HSE06 hybrid DFT run on CsLiN2H4 in P6_222, No. 180 finished: high-frequency dielectric constant = 2.80, index of refraction = 1.67, birefringence magnitude = 0.054, normal-incidence reflectance below the band gap = 0.063, optical polarizability = 8.56 Å³ per formula unit
r2SCAN meta-GGA run on NdTh2N3 in Fddd, (010) surface finished: vacuum work function = 2.03 eV
r2SCAN meta-GGA run on xifengite (Fe5Si3) finished: atomic volume = 11.4 Å³ per atom [measured: volume = 11.58 Å³/atom (diffraction)]
HISS run on SnFe3C in Pm-3m, No. 221, In_{Sn} defect, 1 out of 8 (remark: doubtful: the cells may be in different spin or electronic states, so their differences needn't come from the stated change) finished: density of states N(E) averaged over approximately EF ± 0.4 eV = 0.236 states/eV per atom
r2SCAN meta-GGA run on FeTi5Sb2 in I4/mcm, No. 140, (101) slab, Ti-terminated, with Sb beneath finished: vacuum work function = 3.69 eV
r2SCAN+rVV10 run on Tl7Er in P4/mmm, No. 123, (001) slab finished: E_surf = 0.48 J m⁻²
r2SCAN+rVV10 run on C15H16N2O5S in P-1, No. 2 finished: 2p-projected electron count per N site in the occupied bands = 3.4, occupied N 2p band center relative to the valence band maximum = -5.07 eV, 3p-projected electron count per S site in the occupied bands = 3.7, occupied S 3p band center relative to the valence band maximum = -3.80 eV
r2SCAN meta-GGA run on InPt4La2Ge3 in P-4m2, No. 115 finished: intensity reflection coefficient at 450 nm = 40 %, intensity reflection coefficient at 550 nm = 46 %, intensity reflection coefficient at 633 nm = 48 %, intensity reflection coefficient at 650 nm = 50 %